Calculated properties

Calculations on C₁₂H₁₀CuN₄O₄ (space group P2₁/c) with r2SCAN+rVV10 yield a saturation magnetisation μ_0M_s of 0.039 T.

Calculations on Li₃V(HPO₄)(PO₄)(OH) (space group C2/m) with r2SCAN+U yield a saturation magnetisation μ_0M_s of 0.14 T.

With r2SCAN+U+rVV10, we obtain for Na₂AgMnBr₆ (space group P1) a saturation magnetisation μ_0M_s of 0.17 T and an electron spin polarisation at εF of 100 %.

Calculations on LiCrGe₂O₆ (space group C2/c) with r2SCAN+U yield a saturation magnetisation μ_0M_s of 0.31 T.

Calculations on Ti5NiZn4 (space group P4/mmm) with DFT-r2SCAN yield a saturation magnetisation μ_0M_s of 0.23 T and an electron spin polarisation at εF of 1 %.

Calculations on Sr5Fe5O14 (space group Pmmm) with r2SCAN+U yield a saturation magnetisation μ_0M_s of 0.14 T and an electron spin polarisation at εF of 28 %.

Calculations on Cs₂NaPuCl₆ (space group I4/m) with r2SCAN+U yield a saturation magnetisation μ_0M_s of 0.18 T.

With DFT-r2SCAN, we obtain for CeAm₂N₃ (space group Immm) a saturation magnetisation μ_0M_s of 1.58 T and an electron spin polarisation at εF of 94 %.

Calculations on GdTiGe (space group I4/mmm) with DFT-r2SCAN yield a saturation magnetisation μ_0M_s of 1.63 T and an electron spin polarisation at εF of 38 %. When it is measured, the saturation moment per atom is 2.333 μB (polycrystal, 10 K, saturation magnetisation).

Calculations on GdPd2Cd (space group P63/mmc) with DFT-r2SCAN yield a saturation magnetisation μ_0M_s of 1.04 T and an electron spin polarisation at εF of 5 %.

Calculations on Sc2US4 (space group Cmcm) with DFT-r2SCAN yield a saturation magnetisation μ_0M_s of 0.24 T and an electron spin polarisation at εF of 8 %.

Calculations on Sr3RhPd (space group P21/c) with DFT-r2SCAN yield a saturation magnetisation μ_0M_s of 0.010 T and an electron spin polarisation at εF of -11 %.

Calculations on Ce6S5Cl (space group C2/m) with DFT-r2SCAN yield a saturation magnetisation μ_0M_s of 0.095 T and an electron spin polarisation at εF of 5 %.

With DFT-r2SCAN, we obtain for Cu6MgOF11 (space group P1) a saturation magnetisation μ_0M_s of 0.25 T and an electron spin polarisation at εF of -100 %.

With r2SCAN+rVV10, we obtain for Np2H2Br3Cl (space group P3m1) a saturation magnetisation μ_0M_s of 0.25 T.

Calculations on CaAg₃Ni₄O₁₂ (space group Im-3) with r2SCAN+U yield a saturation magnetisation μ_0M_s of 0.18 T and an electron spin polarisation at εF of 100 %.